DFT results

formula	space group	system	experimental value	functional	volume [Å3/atom]
GaBAsSb	R3m	biaxial ε_∥ = +1.6%, (0001) plane	-	MACE-MPA-0 (machine-learned potential)	21.4
ZrLiP	Pnma	-	-	r2SCAN	15.6
Cu2K4Sb3Te8	P-3m1	-	-	r2SCAN	33.0
K2S2O7	P1	-	K2S2O7 (C2/c): volume 14.95 Å³/atom (diffraction)	r2SCAN	16.2
gallium phosphide (GaP)	-	biaxial ε_∥ = -0.75%, (001) plane	unstrained GaP (F-43m): volume 20.24 Å³/atom (diffraction)	MACE-MPA-0 (machine-learned potential)	20.7
Pb2VO2F5	P-1	-	volume 14.36 Å³/atom (100 K, diffraction)	r2SCAN	14.4
beta-Sn	I41/amd	-	volume 27.06 Å³/atom (298 K, diffraction)	PBEsol	26.9
IrRuSb2	P2_1/m	-	-	r2SCAN	18.7